r2SCAN gives Sc6GeS5 (C2/m) an elastic constant C<sub>44</sub> of 80.6 GPa, an elastic constant C<sub>55</sub> of 80.6 GPa, an elastic constant C<sub>66</sub> of 62.9 GPa, an elastic constant C<sub>15</sub> of -25.1 GPa, an elastic constant C<sub>25</sub> of 25.1 GPa and an elastic constant C<sub>35</sub> of 0.3 GPa.
rVV10 gives BaMn<sub>2</sub>Sb<sub>2</sub> (#139) a spin magnetic moment of Mn of 3.62 μ_B. Experiment gives it an ordered moment of 3.83 μB (tetragonal ThCr2Si2-type, single crystal, for Mn, 6 K, single-crystal neutron diffraction).
r²SCAN shifted to the HSE06 gap predicts that CaTeO<sub>4</sub> (#13) has an index of refraction at 22° to the a-axis for a wavelength of 589 nm of 1.86, a refractive index along the b axis at 589 nm of 1.89 and an index of refraction at 589 nm for light polarized 26° from the c-axis of 1.93.
PBEsol gives MgS (F-43m) a volume per atom of 22.5 Å^3/atom. In experiments on MgS (Fm-3m), the volume is 17.61 Å³/atom (diffraction).
r²SCAN+rVV10 predicts that NdGa<sub>3</sub>(BO<sub>3</sub>)<sub>4</sub> (#146) has a B<sub>0</sub> of 174 GPa.
r2SCAN gives SrLaPt2In4 (Amm2) a heat of formation of -0.84 eV/atom.
PBEsol+DMFT predicts that Mg<sub>6</sub>VZnO<sub>8</sub> (#123) has a largest paramagnetic-state d-shell local moment at long times of 2.919 μ_B and a largest instantaneous d-shell moment m<sub>inst</sub> of 2.991 μ_B.
r2SCAN predicts that SrVN<sub>2</sub> (110) (#14) (half a layer of V<sub>2</sub>N<sub>4</sub> termination above SrV, from the bulk band edges) has a VBM depth below vacuum of 3.27 eV.
r²SCAN with spin–orbit coupling gives SrS<sub>2</sub> (#140) a Seebeck coefficient S<sub>c</sub> of the undoped material at 900 K of -211 μV K⁻¹.
PBEsol predicts that Hf<sub>4</sub>Mn (#87) has a density of electronic states g(E) within roughly 0.2 eV on either side of the Fermi level of 0.950 states/eV per atom.
r2SCAN predicts that Y<sub>3</sub>NiIn<sub>3</sub>Ge<sub>2</sub> (#189) has a V<sub>zz</sub>(In) of -11.1 ×10²¹ V/m², a η of the EFG at In of 0.13, a modulus of the indium nuclear quadrupole coupling e²Qq/h of 208 MHz, a max. NQR freq. (In) of 34.5 MHz, a V<sub>zz</sub>(Ge) of -10.9 ×10²¹ V/m² and a η of the EFG at Ge of 0.01.
r2SCAN predicts that Y<sub>2</sub>AsSe (#166) has a net magnetic moment μ of 0.00 μB/atom.
r2SCAN gives YNiAl<sub>4</sub> (#51) an unscreened Drude plasma energy of 3.32 eV, a minimum unscreened plasma energy over polarizations of 3.00 eV, a lowest plasmon energy of 15.42 eV, a negative of the ratio of the real to the imaginary part of the permittivity at 633 nm of 0.04, a total solar absorptance of an opaque surface of 40 % and a visible light transmission (VLT) through a 10 nm film of 15 %.
r2SCAN gives Pd<sub>2</sub>AgAl (#123) a palladium 4d occupation number per atom of 9.4, a Pd 4d-band center vs. E<sub>F</sub> (occupied states) of -3.39 eV, a silver 4d occupation number per atom of 9.9, an Ag 4d-band center vs. E<sub>F</sub> (occupied states) of -4.45 eV, an aluminum 3p occupation number per atom of 2.1 and an Al 3p-band center vs. E<sub>F</sub> (occupied states) of -4.29 eV.
HSE06 predicts that the (110) surface of CaZr4Zn5 (P4/mmm) (4.7 Å film) (remark: doubtful: it includes the strain energy of another functional's geometry) has a surface energy σ of 1.52 J m-2.
PBEsol predicts that Ti5WRu4 (P4/mmm) has a lowest ω<sub>opt</sub>(Γ) (< 0 if imaginary) of 63.57 cm⁻¹.